DFT results

Crystal; Space group; Functional; Remark; Result; observed
CdMnBr₄; R-3m, No. 166; DFT-HSE06; -; theoretical smallest valence-to-conduction band separation at the same k-point 3.91 eV; -
Ba₂YInSe₅; Cmc2₁, No. 36; DFT-HSE06; -; "theoretical smallest valence-to-conduction band separation at the same k-point 2.04 eV; theoretical band-gap energy (incl. SOC) 1.95 eV"; band gap = 2.31 eV (powder, diffuse reflectance)
Sm₆BeI₁₂; R-3, No. 148; DFT-HSE06; 4f levels left out; theoretical smallest valence-to-conduction band separation at the same k-point 0.81 eV; -
CsV2Cl6; C2/m; DFT-HSE06; -; theoretical smallest valence-to-conduction band separation at the same k-point 1.06 eV; -